Crystal	Space group	Case	Method	Remark	Result	experiment
LaRhO3	Pnma	-	r²SCAN+rVV10	-	mean atomic volume 12.4 Å³/atom	volume = 12.43 Å³/atom (294 K, diffraction)
SbO(AsO4)	#19	Si_As, at the chemical potential limit most favorable to the defect	r²SCAN with HSE06 band edges	further charges may be stable	formation energy (EF = Eg/2) 1.45 eV	-
strontium zincate (SrZnO2)	#62	Al_Zn	r²SCAN with HSE06 band edges	further charges may be stable	(1+/0) donor level above the valence band 3.82 eV; donor ionization energy (1+/0) 0.03 eV	-
Sc3Zr3RhTe2	#189	-	r2SCAN meta-GGA	-	DOS at the Fermi level (SOC included) 0.67 per eV per atom	-
BaNi2Zn	Pmma	-	r2SCAN meta-GGA	-	NN Ni–Zn separation 2.39 Å; minimum Ni–Ni interatomic distance 2.43 Å; NN Ba–Ni separation 2.95 Å	-
Sr2GaAsSe5	Cmc21	(010) surface, ending in AsSe over Se	r²SCAN+rVV10	-	surface formation energy 0.64 J/m^2	-
Ba3GaAlGe2	Imm2	-	r2SCAN meta-GGA	-	shear modulus 23.4 GPa; Young's modulus E 57.8 GPa; Poisson's ratio ν 0.24; ρ 4.90 g/cm³; bulk modulus of elasticity 36.3 GPa; universal anisotropy 0.59	-
defect chalcopyrite cadmium indium telluride	-	negative charge carriers (e⁻)	HSE06 with spin–orbit coupling	-	Seebeck coefficient (1e+18 cm⁻³ doping, 900 K) -441 μV K⁻¹; Seebeck coefficient (1e+19 cm⁻³ doping, 900 K) -261 μV K⁻¹; Seebeck coefficient (1e+20 cm⁻³ doping, 900 K) -163 μV K⁻¹	-
Al4Se3SH4	#1	-	r²SCAN+D3(BJ)	doubtful: the cell and its end members may not have kept one structure	mixing enthalpy with respect to P1 AlSeH and P1 AlSH 3.477 meV atom⁻¹	-
Ca2GaAlO5	#46	-	r2SCAN meta-GGA	-	ε∞ 3.42; lowest zone-center optical phonon frequency 140 cm⁻¹; highest Γ-point phonon frequency including LO–TO splitting 770 cm⁻¹	-
ScZr3C2S2	#156	-	r2SCAN meta-GGA	-	C11 307 GPa; C12 84.5 GPa; C13 88.2 GPa; C33 320 GPa; C44 126 GPa; C14 3.3 GPa	-
Fe4O5	#63	double counting: fixed, bands: pbesol, kelvin: 600	PBEsol+DMFT at 600 K with a fixed double counting	-	minimum of the magnetic-ion character at the VBM and at the CBM (DMFT, 0 if gapless or if the gap is set by a wide band) 0.00 %	-